{"formula": "MgZn4S3Te2", "sg": "Imm2", "case": "+1% uniaxial strain along [100]", "xc": "PBEsol", "lowest ω_opt(Γ) (< 0 if imaginary) [cm-1]": 38.67}
{"formula": "zinc-blende boron phosphide", "case": "uniaxially strained by -2% along [110]", "xc": "PBEsol", "lowest ω_opt(Γ) (< 0 if imaginary) [cm-1]": 812.1, "mean electronic dielectric constant ε∞": 9.346, "long-wavelength index of refraction (isotropic average)": 3.057, "experimental value": "unstrained BP (F-43m): electronic permittivity 7.8 (300 K), refractive index 2.98 (single crystal, Brewster angle at 778 nm)"}
{"formula": "ZrAgAl", "sg": "P-6m2", "case": "uniaxially strained by +0.75% along [0001]", "xc": "MACE-MPA-0 (machine-learned potential)", "lowest ω_opt(Γ) (< 0 if imaginary) [cm-1]": 92.68}
{"formula": "Mn2FeNi2CoAl2", "sg": "P-4m2", "xc": "r2SCAN", "lowest ω_opt(Γ) (< 0 if imaginary) [cm-1]": 158.2}
{"formula": "Sn2CGe", "sg": "P-4m2", "xc": "PBEsol", "lowest ω_opt(Γ) (< 0 if imaginary) [cm-1]": 39.32}
{"formula": "wolframite-type magnesium tungstate", "xc": "PET-OMAD-S (machine-learned potential)", "lowest ω_opt(Γ) (< 0 if imaginary) [cm-1]": 96.95}
{"formula": "Bi2O2Se (bismuth oxyselenide)", "sg": "I4/mmm", "case": "under 10 GPa", "xc": "r2SCAN", "lowest ω_opt(Γ) (< 0 if imaginary) [cm-1]": 76.97}
{"formula": "K2Mg3SiP4", "sg": "C222", "xc": "PET-OMat-S (machine-learned potential)", "lowest ω_opt(Γ) (< 0 if imaginary) [cm-1]": 53.73, "average κL at room temperature [W/(m·K)]": 1.657, "κl,avg (300 K, no isotope scattering) [W/(m·K)]": 1.676}
{"formula": "UBi2O6", "sg": "P-3m1", "case": "ε_biax = +1.5% in the (0001) plane, all other strains zero", "xc": "r2SCAN", "lowest ω_opt(Γ) (< 0 if imaginary) [cm-1]": 56.30, "mean electronic dielectric constant ε∞": 7.048, "long-wavelength index of refraction (isotropic average)": 2.655, "optical birefringence (extraordinary minus ordinary)": -0.065}
{"formula": "Ni3AgN", "sg": "Pm-3m", "case": "(001) plane strained biaxially by -1.5%", "xc": "r2SCAN", "lowest ω_opt(Γ) (< 0 if imaginary) [cm-1]": 148.3}
{"formula": "LaMnFeGe2", "sg": "I-4m2", "xc": "PBEsol", "lowest ω_opt(Γ) (< 0 if imaginary) [cm-1]": 113.3}
{"formula": "F (fluorine)", "sg": "Cmce", "case": "under 3 GPa", "xc": "r2SCAN+D3(BJ)", "lowest ω_opt(Γ) (< 0 if imaginary) [cm-1]": 41.67}
{"formula": "Zr2VSi2", "sg": "P4/mbm", "xc": "SevenNet-0 (machine-learned potential)", "lowest ω_opt(Γ) (< 0 if imaginary) [cm-1]": 85.98}
{"formula": "InAl2N3", "sg": "P3m1", "case": "uniaxially strained by -1% along [0001]", "xc": "PBEsol", "lowest ω_opt(Γ) (< 0 if imaginary) [cm-1]": 104.7, "average κL at room temperature [W/(m·K)]": 77.18, "κph(300 K) perpendicular to the c axis [W/(m·K)]": 95.60, "κph ∥ c at room temperature [W/(m·K)]": 40.34, "κl,avg (300 K, no isotope scattering) [W/(m·K)]": 77.62}
{"formula": "RbPt2Se3", "sg": "R-3m", "xc": "PBEsol", "lowest ω_opt(Γ) (< 0 if imaginary) [cm-1]": 39.96, "average κL at room temperature [W/(m·K)]": 1.968, "κph(300 K) perpendicular to the c axis [W/(m·K)]": 2.767, "κph ∥ c at room temperature [W/(m·K)]": 0.372, "κl,avg (300 K, no isotope scattering) [W/(m·K)]": 2.039}
{"formula": "NbGaF6", "sg": "P312", "xc": "r2SCAN", "remark": "doubtful: it relaxed to a cell whose proportions differ from the given one's by over 8%", "lowest ω_opt(Γ) (< 0 if imaginary) [cm-1]": -55.12, "mean electronic dielectric constant ε∞": 2.538, "long-wavelength index of refraction (isotropic average)": 1.593, "optical birefringence (extraordinary minus ordinary)": 0.068}
{"formula": "Ag6Al", "sg": "C2/m", "xc": "MACE-MPA-0 (machine-learned potential)", "lowest ω_opt(Γ) (< 0 if imaginary) [cm-1]": 57.92}
{"formula": "WCu4", "sg": "I4/mmm", "xc": "r2SCAN", "lowest ω_opt(Γ) (< 0 if imaginary) [cm-1]": 93.14}
{"formula": "Ga2Se2S", "sg": "Cm", "case": "(100) plane strained biaxially by -4.5%", "xc": "r2SCAN+D3(BJ)", "lowest ω_opt(Γ) (< 0 if imaginary) [cm-1]": 34.47}
{"formula": "BaSrAg2P2", "sg": "P-3m1", "case": "(0001) plane strained biaxially by -3.6%", "xc": "PBEsol", "lowest ω_opt(Γ) (< 0 if imaginary) [cm-1]": 78.93}
{"formula": "MgZn4SeTe4", "sg": "R3m", "case": "under 2 GPa", "xc": "PBEsol", "lowest ω_opt(Γ) (< 0 if imaginary) [cm-1]": 23.41}
{"formula": "Sc4Y3N7", "sg": "Immm", "xc": "PBEsol", "lowest ω_opt(Γ) (< 0 if imaginary) [cm-1]": 111.4}
{"formula": "MoIr5Al4", "sg": "P4/mmm", "xc": "PBEsol", "lowest ω_opt(Γ) (< 0 if imaginary) [cm-1]": 63.70}
{"formula": "Ba2SrMn2O8", "sg": "R-3m", "case": "+0.75% biaxial strain in the (0001) plane", "xc": "MACE-MPA-0 (machine-learned potential)", "lowest ω_opt(Γ) (< 0 if imaginary) [cm-1]": -83.03}